compound & symmetry & system & theory & remark & result & expt. \\
\hline
cubic NiAl(110)/hexagonal TaSi$_2$(10$\bar{1}$0) & - & - & r2SCAN+rVV10 & - & work of separation 2.93 J/m^2; shortest nearest-neighbor distance across the interface 2.18 Å; CPD 1.10 eV & - \\
Mo$_{49}$Al$_{22}$Si$_{29}$ metallic glass (at.%) & - & - & r2SCAN & a learned potential made the glass & harmonic specific heat at 100 K 0.185 J g⁻¹ K⁻¹; harmonic specific heat at 150 K 0.265 J g⁻¹ K⁻¹; harmonic specific heat at 200 K 0.313 J g⁻¹ K⁻¹; harmonic specific heat at 250 K 0.341 J g⁻¹ K⁻¹; harmonic specific heat at 300 K 0.359 J g⁻¹ K⁻¹; harmonic specific heat at 400 K 0.379 J g⁻¹ K⁻¹ & - \\
Al2 Ga1 P3 & Cc & phosphorus vacancy ($\mathrm{V_{P}}$), site 4a at 0.37 0.42 0.13 & HSE06 & further charges may be stable & (+3/+1) CTL above the VBM 0.40 eV; (+3/+1) CTL below the CBM 1.89 eV; (+1/-1) CTL above the VBM 1.46 eV; (+1/-1) CTL below the CBM 0.83 eV & - \\
P2 Sn1 Zn1 & P$\bar{4}$m2 & - & r2SCAN & - & Pugh ratio (K/G) 1.70; speed of sound (longitudinal) 5.42 km s⁻¹; transverse sound velocity 3.11 km s⁻¹; average speed of sound 3.46 km s⁻¹; Debye temperature T$_D$ 364 K; κ$_{min}$ 0.81 W m⁻¹ K⁻¹ & P2 Sn1 Zn1 (chalcopyrite, I-42d): Debye temperature = 352 K \\
Sr3SnTe4 & P4/mmm & - & HSE06 with spin–orbit coupling & - & intrinsic S$_{aa}$(600 K) 18 μV/K; intrinsic S$_{aa}$(900 K) -17 μV/K & - \\
Nb1 Sn1 Ta4 & C2/m & - & r2SCAN & - & nearest-neighbour Ta–Ta distance 2.85 Å; distance between the nearest tantalum and niobium atoms 2.86 Å; distance between the nearest tantalum and tin atoms 2.93 Å & - \\
Cr1 O9 P3 & Cc & - & r2SCAN+U+rVV10 & - & V/N 12 Å^3/atom & volume = 11.93 Å³/atom (diffraction) \\
B6 Nb1 Ti2 & P6/mmm & - & r2SCAN & - & magnetization M 0.0 μB/atom & - \\
C24H24N10O2Pd & P-1 & - & r2SCAN+rVV10 shifted to the HSE06 gap & - & n$_∞$ 1.86; clamped-ion dielectric permittivity ε(∞) 3.45; index of refraction at 589 nm 1.92; Δn(λ → ∞) 0.425; birefringence at 589 nm 0.489; ν$_d$ 16 & - \\
Cl1 Lu1 Mo1 O4 & P$\bar{1}$ & - & r2SCAN & - & distance between the nearest molybdenum and oxygen atoms 1.74 Å; distance between the nearest lutetium and oxygen atoms 2.22 Å; distance between the nearest lutetium and chlorine atoms 2.68 Å & - \\
B2 La1 O6 Rh1 & R$\bar{3}$ & - & r2SCAN & - & V/N 11 Å^3/atom & - \\
tetragonal YSi$_2$ & - & - & r2SCAN & - & phonon cut-off frequency ν$_{max}$ 427 1/cm; arithmetic mean of the phonon frequencies 214 1/cm; Debye characteristic temperature from the first moment of the phonon spectrum 411 K; largest gap in the phonon spectrum 0 1/cm; ZPE 39.8 meV atom⁻¹; mass-specific isochoric heat capacity at 298 K 0.464 J g⁻¹ K⁻¹ & - \\